Simulation summary

r²SCAN run on TaNbFeOsSb2 (Pmm2) finished: density ρ = 11.35 g/cm3, energy above the lowest-energy combination of other phases = 27 meV/atom, E_coh = 5.65 eV/atom
r²SCAN run on AgYBaSTeSe (Cmc2₁) finished: formation energy from the elements = -1.75 eV/atom
r2SCAN+rVV10 run on Tl3HoS3 (P21/m) (remark: 4f moments left out) finished: net magnetization = 0.00 μB per atom
r²SCAN run on Os₂Sm₃O₁₀ (P-1) finished: shortest Os–O distance = 1.87 angstrom, shortest Sm–O distance = 2.32 angstrom
vdW-DF-C09 run on LiIO3 (P63), (10-10) surface, 4.7 Å film finished: computed band-gap energy = 4.31 eV [experiment: bulk LiIO3 (P63): band gap = 4.0 eV (298 K)]
r2SCAN+U run on tetragonal perovskite MnKF₃ (I4/mcm) finished: Néel temperature T_N = 83 K, molecular-field ordering temperature = 117 K, asymptotic Curie temperature = -126 K, magnon energy bandwidth = 12 meV, maximum magnon propagation speed = 4.5 km/s [experiment: Néel temperature = 86.6 K (by photopyroelectric calorimetry, on a single crystal); MnKF3 (Pm-3m): Curie-Weiss temperature = -158 K]
r²SCAN run on Cu₂Ba₂P₂Te₂O₁₃ (C2/c) finished: vibrational free energy at 50 K = 72 meV/atom, vibrational free energy at 100 K = 70 meV/atom, vibrational free energy at 200 K = 58 meV/atom, vibrational free energy at 298 K = 39 meV/atom, vibrational free energy at 600 K = -55 meV/atom, vibrational free energy at 1000 K = -232 meV/atom
PBEsol run on LaRbSSe (R3m) finished: V/N = 31.3 Å³ per atom
r²SCAN run on Zn3MnS4 (P3m1), at 300 K finished: phonon frequency below which 50% of the heat is carried for a grain size of 100 nm = 70 1/cm, phonon frequency below which 90% of the heat is carried for a grain size of 100 nm = 138 1/cm
r²SCAN run on ZnAuY₂ (P4/mmm) finished: absorption cross section per particle volume (C_abs/V) for a small sphere immersed in water, 400 to 700 nm = 22 μm²/μm³, absorption cross section per particle volume (C_abs/V) for a small sphere immersed in water, 700 to 1350 nm = 6.5 μm²/μm³
BEEF-vdW run on TaCu₃S₃Te (R3m) finished: lowest optical phonon frequency at Γ (imaginary shown as negative) = 74.07 1/cm
r2SCAN shifted to the HSE06 gap run on AmY₂F₈ (C2/m) finished: RI (long-wavelength limit) = 1.64, electronic dielectric constant = 2.68, real part of the complex refractive index at 589 nm = 1.66, double refraction at long wavelengths = 0.014, 589 nm birefringence = 0.013, Abbe number (ν_d) = 26
r2SCAN with spin–orbit coupling run on GeTe₂ (I-42d), negative charge carriers (e⁻) (remark: The undoped crystal's own electrons and holes change the coefficient by 10 μV/K or more up to 10¹⁹ per cm³ at 600 K and up to 10¹⁹ at 900 K, and the second set's often at heavier doping and lower temperature too. Those values hang on the gap, and on giving electrons and holes the same relaxation time. r2SCAN usually makes a gap too narrow. HSE06 gives these bands a gap of 0.61 eV) finished: maximum S²σ/τ at 300 K = 5.0 ×10¹⁰ W/(m K² s), maximum S²σ/τ at 600 K = 14 ×10¹⁰ W/(m K² s), maximum S²σ/τ at 900 K = 24 ×10¹⁰ W/(m K² s)
r²SCAN run on Sn₆NiEr₂ (Cmmm) finished: stiffness coefficient c44 = 40.9 GPa, stiffness coefficient c55 = 61.2 GPa, stiffness coefficient c66 = 45.7 GPa
DD-RSH-CAM run on ottemannite Sn₂S₃, F atom occupying a S lattice site (F_S), Wyckoff 4c, x = 0.28, y = 0.25, z = 0.71 finished: (+/-) transition level above the valence band = 0.96 eV, (+/-) transition level below the conduction band = 0.51 eV
r2SCAN+rVV10 run on CaPS₃ (P2₁/c), Te atom occupying a S lattice site (Te_S) (site 3 of 3), substituted fraction x = 1/24 (remark: doubtful: the cell isn't fully relaxed) finished: computed largest E_g near the Fermi energy = 2.873 eV, computed gap between the highest occupied and lowest unoccupied levels = 2.873 eV
r²SCAN run on In₈Ag₃Ba₃ (Immm) finished: ρλ product along the least favorable axis = 31.7 ×10⁻¹⁶ Ω m²
r2SCAN+D3(BJ)-ATM run on CO2 (Pbcn), at 3 GPa finished: V/N = 11.9 Å³ per atom [experiment: CO2 (Pa-3) at ambient pressure: volume = 14.82 Å³/atom (150 K, diffraction)]
r2SCAN+rVV10 run on cubic ScPt₃ (111) grown on cubic HfO₂ (111) finished: shortest distance across the interface = 2.00 angstrom, interface dipole barrier = 0.74 eV
r²SCAN run on CoBaAsO₆ (P312) finished: computed band-gap energy = 0.33 eV
r2SCAN+U+rVV10 run on VCeNa₂Cl₈ (P2/m) finished: formation energy from the elements = -2.03 eV/atom
r2SCAN+rVV10 run on BaAsSe₃ (P2₁/c), temp. 300 K finished: phonon frequency below which 50% of the heat is carried for a grain size of 100 nm = 26 1/cm, phonon frequency below which 90% of the heat is carried for a grain size of 100 nm = 79 1/cm
HSE06 run on Ag₂TlRb₂Br₇ (I4/mmm) finished: computed band-gap energy = 0.00 eV
r²SCAN run on CsGaSe₂O₈ (P-3) finished: shortest Se–O distance = 1.62 angstrom, shortest Ga–O distance = 1.97 angstrom, shortest Cs–O distance = 3.13 angstrom